Ca₂GeO₄ (space group P2₁/c) by r2SCAN → one-dimensional rms displacement of Ca atoms at 298 K 0.088 angstrom, one-dimensional rms displacement of Ge atoms at 298 K 0.069 angstrom, one-dimensional rms displacement of O atoms at 298 K 0.099 angstrom
PrZn2 (space group Imma) by r2SCAN → vibrational Helmholtz free energy at 50 K 20 meV atom⁻¹, vibrational Helmholtz free energy at 100 K 14 meV atom⁻¹, vibrational Helmholtz free energy at 200 K -13 meV atom⁻¹, vibrational Helmholtz free energy at 298 K -52 meV atom⁻¹, vibrational Helmholtz free energy at 600 K -214 meV atom⁻¹, vibrational Helmholtz free energy at 1000 K -490 meV atom⁻¹
C₂₈H₂₀N₂O₂S₂ (space group P2₁/c), pressure: 2 GPa by PET-MAD-S 1.6+D3(BJ) (machine-learned potential) → V/N 8.8 Å^3/atom; vs observed: C28H20N2O2S2 (P21/c) at ambient pressure: volume 10.08 Å³/atom (123 K, diffraction)
Pd₃Ru₃Ge₂Si (space group Amm2) by PBEsol → minimum optical phonon frequency ω_min at the Γ point (imaginary modes negative) 45.71 cm-1
K₂GeCl₄F₂ (space group C2/m) by r2SCAN → V/N 23.2 Å^3/atom
Ga₂MgSeS₃(001) (space group Pnma) by r2SCAN+rVV10 → surface energy γ 0.20 J/m2
hexagonal La₂O₃, uniaxially strained by +2% along [11̄00] by r2SCAN → minimum optical phonon frequency ω_min at the Γ point (imaginary modes negative) 101.0 cm-1, orientation-averaged phonon thermal conductivity at 300 K 3.624 W/m·K, phonon thermal conductivity perpendicular to the c-axis at 300 K 3.697 W/m·K, c-axis component of the lattice thermal conductivity tensor at 300 K 3.478 W/m·K, average lattice thermal conductivity of the isotopically pure crystal at 300 K 3.625 W/m·K
Zn₆Au₄Y (space group P6̄m2) by r2SCAN → imaginary part of the interband dielectric function at 3 eV 8.9, imaginary part of the interband dielectric function at 5 eV 5.7
NdP3O9 (space group C2221) by r2SCAN → average Bader charge of Nd 2.42 e, average Bader charge of P 3.89 e, average Bader charge of O -1.57 e
NbInSn (space group Ama2) by r2SCAN → enthalpy of formation -0.11 eV/atom
Mg₂BaP₂ (space group P3̄m1), Pᵢ center by HSE06 (remark: further charges may be stable) → trap level Et − Ev (+/3+) 0.52 eV, trap depth Ec − Et (+/3+) 1.27 eV, trap level Et − Ev (-/+) 1.14 eV, trap depth Ec − Et (-/+) 0.64 eV
CoLi₆Cl₈ (space group Fm3̄m) by r2SCAN+U → vibrational Helmholtz free energy at 50 K 35 meV atom⁻¹, vibrational Helmholtz free energy at 100 K 32 meV atom⁻¹, vibrational Helmholtz free energy at 200 K 17 meV atom⁻¹, vibrational Helmholtz free energy at 298 K -9 meV atom⁻¹, vibrational Helmholtz free energy at 600 K -132 meV atom⁻¹, vibrational Helmholtz free energy at 1000 K -354 meV atom⁻¹
In₃Pd₁₂Ta (space group P4/mmm) by r2SCAN → calculated E_gap 0.00 eV
antiperovskite Na₃TeH by r2SCAN → density ρ 3.141 g/cc, mean nearest-neighbor separation 2.550 angstrom, a 4.709 angstrom, mean bond length between the Na site and its 2 nearest neighbours 2.355 angstrom; vs observed: a = 4.763 Å (cubic antiperovskite, 300 K, synchrotron powder XRD)
T-TaYO₄(001), top layer 2 O, then YTa, from the bulk band edges by r2SCAN → surface electron affinity χ 2.87 eV
NaGe₃P₃ (space group Pmc2₁) by r2SCAN + spin-orbit coupling → undoped a-axis Seebeck coefficient at 900 K -499 μV/K, intrinsic Seebeck coefficient along the b axis at 900 K -350 μV/K, Seebeck coefficient along c at zero doping and T = 900 K -244 μV/K